Q: What does PBEsol give for ordered Sn$_{0.75}$Ge$_{0.25}$O$_{2}$ (C2/m) (+4.5% (010) biaxial strain)?
A: The hole mass (harmonic mean over directions) is 1.523 m_e, the energy relative to the unstrained cell is 36.79 meV/atom and the mean in-plane stress, positive in tension is 10.68 GPa.

Task: estimate the r2SCAN+rVV10, with polar phonons by Feynman's polaron result for SSe$_{2}$Y$_{2}$ (Cmcm).
Answer: mass of the electrons' large polaron 0.717 mₑ and mass of the holes' large polaron 0.669 mₑ

Q: What does RPBE give for the (112) surface of LaCuSi (I41md)?
A: The adsorption energy of N by RPBE is -0.99 eV.

Task: estimate the r2SCAN result for AlPdS$_{2}$ (P2$_{1}$/m).
Answer: shear modulus 29 GPa and Young's modulus 77 GPa

Q: What does r2SCAN give for ScMnGa (P4/nmm)?
A: The formation energy is -0.5 eV per atom.

Q: What does r2SCAN+U give for Li2CrO3 (I4/mmm)?
A: The largest atomic moment is 1.85 μB, the magnetisation is 0.00 T, the size of the spin polarisation at Fermi level is 0.0 % and the lead of parallel spins over the best other order is -18 meV per magnetic atom.

Task: estimate the r2SCAN result for AgSe$_{2}$Tm (P2$_{1}$2$_{1}$2$_{1}$).
Answer: density 7.48 g/cm³ and energy above competing phases 2 meV/atom
Experiment gives it a density of 7.35 g/cm³ (orthorhombic, AgErSe2 type, X-ray density).

Task: estimate the PBEsol result for D022 Al$_{3}$Ta (I4/mmm) (remark: doubtful).
Answer: phonon-limited resistivity at 300 K 24 μΩ cm
When Al3Ta (I4/mmm) is measured, the resistivity is 141.9 μΩ cm.

Q: What does r2SCAN+rVV10 give for CrVO4-type O$_{4}$PTl?
A: The density is 6.44 g/cm³, the energy above competing phases is -34 meV/atom and the cohesive energy is 4.69 eV/atom.

Q: What does LDA give for Ni (Fm-3m)?
A: The elastic Debye temperature is 522.5 K.
Experimentally, Ni (Fm-3m) has a Debye temperature of 450 K (fcc).

Task: estimate the LDA result for C15 HfZn$_{2}$ (Fd$\bar{3}$m).
Answer: volume 15 Å³ per atom
Experimentally, HfZn2 (Fd-3m) has a volume of 16.34 Å³/atom (diffraction).

Q: What does HSE06 give for CsK$_{2}$P (Fm$\bar{3}$m)?
A: The calculated band gap is 2.1 eV.

Q: What does r2SCAN give for AlCrLa$_{2}$O$_{6}$ (Fm$\bar{3}$m)?
A: The largest atomic moment is 2.31 μB, the magnetisation is 0.00 T and the lead of parallel spins over the best other order is -14 meV per magnetic atom.

Task: estimate the LDA result for BH$_{3}$ (Pm$\bar{3}$m).
Answer: calculated band gap 0.0 eV

Q: What does HSE06 give for CuK$_{2}$Se$_{4}$Ta (Fddd)?
A: The formation energy is -1.1 eV per atom.

Q: What does PBEsol give for CoCu$_{2}$Mo (P4mm) (keeping the TiCoCu$_{2}$ lattice)?
A: The mean distance to the nearest neighbour is 2.447 Å and the mean distance from the Mo site to its 14 nearest neighbours is 2.697 Å.